Computed values

Q: What does hybrid DFT (HSE06) give for hexagonal NaSb3F10 (P6_3)?
A: The calculated E_g is 6.34 eV.
Experimentally, NaSb3F10 (P63) has a band gap of 5.0 eV.

Q: What does DFT-PBEsol give for rhombohedral MgIn2O4 (magnesium indate) (R3m)?
A: The min. optical phonon freq. at Γ (imag. as negative) is 91.18 cm^-1, the orientation-averaged phonon thermal conductivity at 300 K is 15.04 W m⁻¹ K⁻¹, the phonon thermal conductivity perpendicular to the c-axis at 300 K is 15.85 W m⁻¹ K⁻¹, the c-axis component of the lattice thermal conductivity tensor at 300 K is 13.44 W m⁻¹ K⁻¹ and the average κ_L at 300 K (isotopically pure) is 15.08 W m⁻¹ K⁻¹.

Q: What does r2SCAN+rVV10 with dielectric-dependent hybrid r2SCAN band edges give for the tetragonal InGaAs2 (100) [zincblende (110)]/tetragonal AgInSe2 (110) heterojunction (remark: not checked against measurements)?
A: The ΔE_v (InGaAs2 relative to AgInSe2) is 0.58 eV and the ΔE_c (InGaAs2 relative to AgInSe2) is 0.13 eV.

Task: estimate the hybrid DFT (HSE06) result for Ba2ThO4 (Pbam).
Answer: calculated E_g 4.54 eV

Q: What does DFT-PBEsol give for monoclinic SrS2 (strontium disulfide) (C2/c) (remark: without LO-TO splitting)?
A: The ω_max(Γ) is 440 cm^-1.
When SrS2 (C2/c) is measured, the highest zone-centre phonon is 474 cm⁻¹ (nanostructure, Raman).

Task: estimate the DFT (r2SCAN) result for CuNb2O6 (Pbcn).
Answer: logarithmic volume derivative of the magnetic moment 0.25 and bulk modulus under hydrostatic loading 129 GPa

Q: What does DFT (r2SCAN) give for orthorhombic NiAl3 (nickel trialuminide) (Cmcm)?
A: The bulk resistivity at room temperature is 10.5 μΩ-cm.
Experiment gives NiAl3 (Pnma) a resistivity of 28.8 μΩ cm (298 K, printed as conductivity).

Q: What does DFT (r2SCAN) give for monoclinic TaMo6 (C2/m)?
A: The Ta-5d N(E_F) per eV per Ta atom is 0.35 and the Mo-4d N(E_F) per eV per Mo atom is 0.41.